First-principles data

According to r2SCAN+rVV10 with dielectric-dependent hybrid r2SCAN band edges, CdSe(110) [F-43m]/AgInSe2(110) [I-42d] (remark: not checked against measurements) has a valence-band edge of CdSe above that of AgInSe2 of -0.46 eV and a conduction-band edge of CdSe above that of AgInSe2 of 0.25 eV.
At the r2SCAN+rVV10 level, AlSnSe2 in I4/mcm shows a mean energy of the filled selenium 4p states measured from the Fermi level of -4.80 eV.
At the r2SCAN+rVV10 level, Cs3Ge2I4Cl3 in Imm2 shows a mean net atomic charge of Cs from Bader analysis of 0.84 e, a mean net atomic charge of Ge from Bader analysis of 0.96 e, a mean net atomic charge of I from Bader analysis of -0.59 e and a mean net atomic charge of Cl from Bader analysis of -0.69 e.
According to DFT (r2SCAN), TaFeRuGa in F-43m (at 600 K) has a median mean free path Λ of thermal energy carriers of 21 nm, a median vg of heat-carrying phonons of 2.8 km s⁻¹ and a median phonon lifetime (heat-carrying modes) of 7.5 ps.
At the r2SCAN+D3 level, foordite SnNb2O6 shows a V/N of 12.9 Å^3/atom. Experimentally, SnNb2O6 (C2/c) has a volume of 12.87 Å³/atom (diffraction).
At the DFT (r2SCAN) level, CuMg5O6(10-1) surface in C2/m (terminated by O over CuMg5O4) shows an isotropic part of the surface stress tensor (positive for tension) of 3.2 N/m.
At the revPBE0 level, Ag2FeCuP2O8 in P-4 (-1.5% uniaxial strain along [001]) (remark: doubtful: it relaxed to a cell whose proportions differ from the given one's by over 8%) shows a maximum atom-resolved spin moment of 3.556 Bohr magnetons, an energy difference ΔE with respect to the unstrained lattice of 0.210 meV/atom and a stress along the uniaxial loading direction (positive for tension) of -0.264 GPa.
At the r2SCAN+U level, rutile-type NiF2 shows a me* in the ab plane of 2.4 mₑ and a me*[001] of 2.8 mₑ.
According to rVV10, Zn3In2S6 in P3m1 has a formation energy from the elements of -0.68 eV per atom.
At the DFT (r2SCAN) level, the (310) surface of CaPr2Sn2 in P4/mbm shows a surface formation energy of 0.97 J/m^2.
At the DFT (r2SCAN) level, Ca2RhGa2 in C2/m shows a B0 of 57 GPa.
According to r2SCAN+rVV10, C12H12Cu2N8 in P21/c has an interlayer spacing in the crystal of 2.89 Å and a shortest interlayer contact distance d_min of 2.36 Å.
At the DFT (r2SCAN) level, La2Sc3Ni5 in P4/nmm shows a formation energy from the elements of -0.33 eV per atom.
At the DFT (r2SCAN) level, the Co_Pt–Pt_Co double antisite in L12 CoPt3 (charge: 0) shows a formation energy of a pair of neighbouring anti-site defects of 0.56 eV.
According to DFT (r2SCAN), Li2SnGeSe3S in Cm ((100) plane strained biaxially by -1.6%) has a unit-cell parameter a of 8.575 Å, a lattice constant b of 9.465 Å, a c of 5.996 Å, a ρ_calc of 4.138 g/cm³, a mean NN distance of 2.392 Å and a shortest Ge–neighbor distance in the first coordination shell of 2.239 Å.
At the PET-OMat-S (machine-learned potential) level, RhZn2Ga in P63/mmc shows a lowest optical phonon frequency at Γ (imaginary shown as negative) of 64.60 cm-1.
According to DFT (r2SCAN), spinel ZnMn2O4 has a cohesive energy (Ec) of 4.75 eV per atom.
At the DFT (r2SCAN) level, LiLa2O3 in Immm shows a shear modulus G of 70 GPa and an E of 178 GPa.
According to r2SCAN+U, YMn2O5 in Pbam has a magnetic moment per atom of 0.00 μ_B/atom.
At the DFT (r2SCAN) level, Sc6SiAs2Se3 in C2/m shows a σ_abs/V for a small spherical nanoparticle in water at λ = 400–700 nm of 15 μm²/μm³ and a σ_abs/V for a small spherical nanoparticle in water at λ = 700–1350 nm of 9.8 μm²/μm³.
According to DFT (r2SCAN), HfPd14In in P4/mmm has a formation energy from the elements of -0.36 eV per atom.
According to r2SCAN+rVV10, Zr2At3Cl3 in Amm2 has a distance to the convex hull of 29 meV/atom, a ρ_calc of 5.41 g/cm³ and a formation energy with SOC of -1.380 eV per atom.
According to PET-OMAD-S (machine-learned potential), the (11-20) surface of BaAgBi in P63/mmc (7.4 Å film) has a surface formation energy of 0.65 J/m^2.
At the LAK level, LiLuNiSn in F-43m shows a V/N of 17.3 Å^3/atom.